{"formula": "rubidium potassium tin fluoride Rb2KSnF6", "sg": "R-3m", "xc": "r2SCAN meta-GGA", "theoretical band gap [eV]": 2.34}
{"formula": "ordered GaP0.5Sb0.5", "sg": "P3m1", "xc": "DFT (PBEsol)", "theoretical band gap [eV]": 0.00}
{"formula": "silver magnesium rhodium chloride AgMgRhCl6", "sg": "P-31c", "xc": "HSE06 hybrid DFT", "theoretical band gap [eV]": 3.00}
{"formula": "Mo-Cr-Mn compound Mo2CrMn3", "sg": "R-3m", "case": "under biaxial strain of -0.5% in the (0001) plane", "xc": "r2SCAN+rVV10", "theoretical band gap [eV]": 0.00}
{"formula": "Mo3Po2S4", "sg": "Cmcm", "xc": "HSE06+D3", "theoretical band gap [eV]": 0.88}
{"formula": "ordered Hg0.25Zn0.75S", "sg": "P-43m", "xc": "HSE06 hybrid DFT", "theoretical band gap [eV]": 2.39}
{"formula": "rubidium sodium mercury fluoride Rb2NaHgF6", "sg": "I4/mmm", "xc": "HSE06 hybrid DFT", "theoretical band gap [eV]": 1.32}
{"formula": "radium silver bromide RaAgBr3", "sg": "C2/m", "xc": "HSE06 hybrid DFT", "theoretical band gap [eV]": 3.86}
{"formula": "tin platinum sulfide SnPt3S8", "sg": "C2/m", "case": "under biaxial strain of -1.2% in the (100) plane", "xc": "PBE0", "theoretical band gap [eV]": 2.29}
{"formula": "ordered TiS1.25Te0.75", "sg": "P3m1", "case": "-1.2% uniaxial strain parallel to [11-20]", "xc": "r2SCAN+D3(BJ)", "theoretical band gap [eV]": 0.00}
{"formula": "Hg3KNa2PSb", "sg": "R3m", "case": "in the KNa2Au3SbP lattice", "xc": "HSE06 hybrid DFT", "theoretical band gap [eV]": 0.00}
{"formula": "lithium molybdenum bromide LiMoBr6", "sg": "C2/m", "xc": "HSE06 hybrid DFT", "theoretical band gap [eV]": 1.06}
{"formula": "Nb3Ga2", "sg": "P4/mbm", "xc": "r2SCAN meta-GGA", "theoretical band gap [eV]": 0.00}
{"formula": "Eu-Pd compound EuPd5", "sg": "Cmmm", "xc": "optPBE-vdW", "theoretical band gap [eV]": 0.00}
{"formula": "strontium zinc arsenide SrZn2As2", "sg": "P-3m1", "xc": "HSE06 hybrid DFT", "theoretical band gap [eV]": 1.15}
{"formula": "magnesium telluride MgTe2", "sg": "Pnnm", "xc": "HSEsol", "theoretical band gap [eV]": 1.40}
{"formula": "Ba-Ir-Ga compound BaIrGa3", "sg": "I4mm", "xc": "r2SCAN+rVV10", "theoretical band gap [eV]": 0.00}
{"formula": "GaAlNAs", "sg": "P2221", "case": "(110) surface, 3.6 Å film", "xc": "HSEsol", "theoretical band gap [eV]": 3.02}
{"formula": "Ba2RuC18H18Cl6", "sg": "P-1", "xc": "HSE06 hybrid DFT", "theoretical band gap [eV]": 3.26}
{"formula": "reidite (O4SiZr)", "sg": "I41/a", "case": "pressurized to 5 GPa", "measured": "O4SiZr (I41/amd) at ambient pressure: band gap = 7.1 eV (estimate from synchrotron-excited luminescence spectra)", "xc": "DD-RSH-CAM", "theoretical band gap [eV]": 7.62}
{"formula": "K2BaCeSe4", "sg": "P2/m", "xc": "HSE06 hybrid DFT", "theoretical band gap [eV]": 1.59}
{"formula": "SrAu2SnS4", "sg": "I222", "xc": "HSE06 hybrid DFT", "theoretical band gap [eV]": 1.55}
{"formula": "GeTeS", "sg": "P21/c", "xc": "r2SCAN+rVV10", "theoretical band gap [eV]": 0.97}
{"formula": "V-Pd-Au compound VPdAu", "sg": "C2/c", "xc": "r2SCAN meta-GGA", "theoretical band gap [eV]": 0.00}
{"formula": "K3AsF6", "sg": "P21/c", "xc": "HSE06 hybrid DFT", "theoretical band gap [eV]": 6.05}
{"formula": "zirconium niobium selenide Zr2NbSe4", "sg": "C2/m", "xc": "HSE06 hybrid DFT", "theoretical band gap [eV]": 0.00}
{"formula": "Hg4S2SeTe", "sg": "I-42m", "xc": "r2SCAN+rVV10", "theoretical band gap [eV]": 0.00}
{"formula": "In2SiGeO7", "sg": "C2/m", "case": "disordered solid solution", "xc": "HSE06 hybrid DFT", "theoretical band gap [eV]": 4.26}
{"formula": "cadmium lead arsenide CdPbAs2", "sg": "Amm2", "xc": "DFT (PBEsol)", "theoretical band gap [eV]": 0.00}
{"formula": "CdPbSSe", "sg": "P3m1", "case": "in the PbHgSSe lattice", "xc": "HSE06 hybrid DFT", "theoretical band gap [eV]": 2.02}
{"formula": "rubidium lead phosphide RbPbP", "sg": "P63mc", "case": "in the RbPbAs lattice", "xc": "DFT-LDA", "theoretical band gap [eV]": 0.49}
{"formula": "ordered AlP0.5Sb0.5", "sg": "Pmc21", "xc": "r2SCAN meta-GGA", "theoretical band gap [eV]": 1.19}